When a (101̄0) slab of rhombohedral NiInF₆ (R3̄) (4.4-Å-thick slab) is calculated with DFT (r2SCAN), the surface energy per unit area is 0.44 J/m^2. We ran DFT (r2SCAN) on Ba2MgGe2O7 (P-421m) (at 300 K) and found that its lattice thermal conductivity κL is 2.6 W/mK, its phonon thermal conductivity of the isotopically pure crystal is 2.7 W/mK, its κ_lat (grain size 100 nm) is 1.8 W/mK, its lattice contribution to the thermal diffusivity is 1.3 mm²/s, its CV/V is 1.96 MJ/(m³ K) and its heat-capacity-weighted relative anharmonic linewidth (% of phonon frequency) is 2.7. When orthorhombic Al₈Co₂Nd (Pbam) is calculated with DFT (r2SCAN), the mean Bader atomic volume of neodymium is 20.4 Å3, the mean Bader atomic volume of cobalt is 30.7 Å3 and the mean Bader atomic volume of aluminum is 11.8 Å3. When rhombohedral ordered ScSe₀.₅S₀.₅ (R3̄m) is calculated with isotropic Eliashberg theory in r2SCAN, the superconducting transition temperature from isotropic Eliashberg theory is 1.2 K. When trigonal TlNaGeF₆ (P312) is calculated with DFT (r2SCAN), the hole eff. mass (ab plane) is 1.9 m₀ and the hole effective mass along c is 1.2 m₀. When orthorhombic Li₅NIBr (Imm2) is calculated with hybrid DFT (HSE06), the theoretical VBM–CBM gap is 3.38 eV. We ran r2SCAN+U on monoclinic GaCoBi₂O₆ (Cm) and found that its mean Bader atomic volume of bismuth is 18.7 Å3, its mean Bader atomic volume of cobalt is 8.8 Å3, its mean Bader atomic volume of gallium is 8.0 Å3 and its mean Bader atomic volume of oxygen is 12.9 Å3. We ran r2SCAN+U shifted to the HSE06 gap on tetragonal HfCrBiO₆ (P4₂nm) and found that its theoretical absorption threshold measured from the band-gap energy is 0.25 eV, its threshold energy for direct absorption of 10 per micrometer is 3.40 eV, its α_direct at λ = 589 nm is 0.00 per μm and its theoretical maximum power conversion efficiency of a 0.5 μm thick solar cell from direct absorption is 8.1 %. We ran DFT (r2SCAN) on cubic FeCaSrRaO₆ (F4̄3m) and found that its electronic density of states near the Fermi level (within about 0.2 eV) is 0.413 states/eV per atom, its spin polarization ratio near the Fermi energy is -99.94 % and its largest local spin magnetic moment μ_spin is 2.386 Bohr magnetons. When rhombohedral TlCdN₃O₆ (R3) is calculated with r2SCAN+rVV10, the V/N is 13.5 Å3/atom. Measurements on it find a volume of 14.07 Å³/atom (diffraction). When CuNpTiS4 (Imma) is calculated with DFT (r2SCAN), the E_above_hull is 89 meV/atom, the cohesive energy is 4.97 eV/atom, the volumetric mass density is 5.47 g/cm³ and the formation energy with SOC is -1.404 eV/atom. When holes in tetragonal Tl₂TeBr₆ (P4/mnc) is calculated with HSE06 with spin–orbit coupling, the Seebeck coefficient at 900 K and a carrier concentration of 1e+18 cm⁻³ is 782 uV/K, the Seebeck coefficient at 900 K and a carrier concentration of 1e+19 cm⁻³ is 583 uV/K, the Seebeck coefficient at 900 K and a carrier concentration of 1e+20 cm⁻³ is 384 uV/K and the Seebeck coefficient at 900 K and a carrier concentration of 1e+21 cm⁻³ is 179 uV/K. When a dilute P solute in Ca3Rh8B6 (Fmmm) is calculated with DFT (r2SCAN) (remark: it replaces B), the enthalpy of solution at saturation is 0.47 eV and the solute misfit volume is 7.4 Å³ per solute atom. We ran DFT (r2SCAN) on the (10-11) surface of HfPdAs (P-62m) and found that its surface energy per unit area is 1.15 J/m^2. When tetragonal ordered ScAs₀.₂P₀.₈ (I4/m) is calculated with DFT (r2SCAN), the average Bader charge of Sc is 1.71 e, the average Bader charge of As is -1.62 e and the average Bader charge of P is -1.73 e. When a (001) slab of monoclinic AlCl₃ (C2/m) is calculated with r2SCAN+rVV10, the surface energy per unit area is 0.08 J/m^2.